At the DFT (r2SCAN) level, CaFe3Ge2 (P63/mmc) shows an ε2^inter(3 eV) of 9.6 and an ε2^inter(5 eV) of 6.0.

At the hybrid DFT (HSE06) level, interstitial Nd in TlNdS2 (R-3m) (remark: 4f levels left out) shows an E(2+/3+) - E_VBM of 1.14 eV, an E_CBM - E(2+/3+) of 1.02 eV, an E(0/+) - E_VBM of 1.50 eV and an E_CBM - E(0/+) of 0.66 eV.

At the hybrid DFT (HSE06) level, MnV(P2O7)2 (P1) shows a theoretical bandgap energy of 1.8 eV.

According to DFT (r2SCAN), BaNiSi (Cmce) (remark: metallic, and in good metals electrons carry most of the heat) has a Pugh ratio (K/G) of 2.46, a vl of 4.23 km s⁻¹, a transverse wave speed cT of 2.17 km s⁻¹, a mean acoustic wave velocity of 2.43 km s⁻¹, a Debye characteristic temperature of 250 K and a theoretical minimum κL of 0.57 W m⁻¹ K⁻¹.

According to r²SCAN+U, BaV3O8 (P-1) has a theoretical lowest direct bandgap of 1.27 eV.

At the hybrid DFT (HSE06) level, RuIr3 (Pmmm) (remark: doubtful) shows a mean Fermi speed of 7.710 10⁵ m/s.

According to r²SCAN+U, MnIn2SbO8 (Cmmm) has a 400–700 nm absorption cross section per volume of a sphere in water in the small-particle limit of 5.6 μm²/μm³ and a 700–1350 nm absorption cross section per volume of a sphere in water in the small-particle limit of 3.7 μm²/μm³.

According to r²SCAN+rVV10, Sr2ZnBr6 (P2_1/c) has a ΔE_hull of 15 meV atom⁻¹, a cohesive energy per atom of 3.55 eV atom⁻¹ and a ρ of 4.60 g/cc.

According to hybrid DFT (HSE06), the tellurium vacancy in Zn8TeSe7 (F-43m) (remark: further charges may be stable) has an E(0/2+) - E_VBM of 1.13 eV and an E_CBM - E(0/2+) of 0.94 eV.

At the the Boltzmann equation for a metal (on r²SCAN's electron-phonon coupling, with PBEsol's spin-orbit correction) level, Zr2Be2Tl (Cmmm) shows an electron λ_mfp (300 K, r2SCAN, any SOC correction applied) of 6.0 nm, a phonon-limited electrical resistivity at 300 K (r2SCAN, including any spin-orbit correction) of 34.75 micro-ohm cm, a line resistivity at 8 nm linewidth and 300 K (square cross-section, r2SCAN with any spin-orbit coupling correction) of 32.3 micro-ohm cm, an electron transport relaxation time τtr at 300 K (Drude model, r2SCAN, incl. any SOC correction) of 13.0 fs, an electrical resistivity anisotropy ratio (max/min) of 2.56 and a phonon-limited resistivity along the most conductive direction at 300 K of 24.77 micro-ohm cm.

According to r²SCAN+SOC, Pb2O3 (P2_1/c) has a VB spin splitting of 0.00 meV, a valence-band linear Rashba/Dresselhaus spin-splitting coefficient of 0.00 eV Å, a spin splitting ΔCB of 0.00 meV and a coefficient α of the linear-in-k spin splitting in the conduction band of 0.00 eV Å.

At the r²SCAN+rVV10 level, P4mm BaTiO3(210) with a R-3m RbDyS2(10-14) overlayer shows a work per unit area to separate the interface into two free surfaces of 1.43 J m⁻², a shortest distance across the interface of 2.26 Å and an interface dipole (ID) of -0.174 eV.

According to r²SCAN+SOC, AgZn2GaSe4 (I-42m) has an intrinsic charge-carrier density (ni, 900 K) of 1.7e+16 per cm³.

At the DFT (r2SCAN) level, K2BiMoO4(PO4) (Ibca) shows a ΔE_hull of 0.0 meV atom⁻¹, a cohesive energy per atom of 4.96 eV atom⁻¹, a ρ of 4.15 g/cc and a heat of formation with spin-orbit effects included of -2.165 eV atom⁻¹.

According to rVV10, SnTeH2 (R-3m) has a ΔHf of 0.4 eV atom⁻¹.

At the DFT (r2SCAN) level, AgCrTeO6 (Cc) (at 300 K) shows an intragranular κ_lat along the a axis (grain size 100 nm) of 5.4 W m⁻¹ K⁻¹, a lattice thermal conductivity along the b axis within a single 100 nm grain of 4.9 W m⁻¹ K⁻¹ and a c-axis lattice thermal conductivity of a single 100 nm grain of 2.2 W m⁻¹ K⁻¹.

According to TASK, CsLiTeCl6 (P312) (at 6 GPa) has a theoretical bandgap energy of 3.0 eV.

As measured, AgGaO2 (R-3m) has a band gap of 2.5 eV (3-layer polytype, powder, diffuse reflectance). At the DFT (r2SCAN) level, alpha-AgGaO2 (R-3m) shows a theoretical bandgap energy of 1.1 eV.

At the DFT (r2SCAN) level, Li5NbO4 (P2_1/m) shows a ρ of 3.74 g/cc, an energy relative to the most stable decomposition products of 61 meV atom⁻¹ and a cohesive energy per atom of 4.74 eV atom⁻¹.

At the DFT (r2SCAN) level, a substitutionally disordered alloy of ZnSe1−xSx (x = 0.745) (F-43m) shows a mean atomic volume of 20 Å³/atom.

Experimentally, unstrained AgAlSe2 (chalcopyrite, I-42d) has a band gap of 2.55 eV. At the hybrid DFT (HSE06) level, AgAlSe2 (P3m1) (-1.5% uniaxial strain along [1-100]) shows a theoretical bandgap energy of 1.8 eV.

According to r²SCAN+rVV10, WMoSe2S2 (P-3m1) has a maximum phonon frequency of 431 cm⁻¹, a DOS-weighted average phonon frequency ωav of 244 cm⁻¹, a θD (from mean phonon frequency) of 467 K, a widest gap in the phonon density of states of 37 cm⁻¹, a zero-point energy (ZPE) of 45.3 meV atom⁻¹ and a specific heat at constant volume at 298 K of 0.262 J/(g K).

At the DFT (r2SCAN) level, V2AlC (R3m) shows a 400–700 nm absorption cross section per volume of a sphere in water in the small-particle limit of 12 μm²/μm³ and a 700–1350 nm absorption cross section per volume of a sphere in water in the small-particle limit of 6.1 μm²/μm³.

According to DFT (r2SCAN), Sn2GeOsS4 (P1) has a theoretical lowest direct bandgap of 1.40 eV.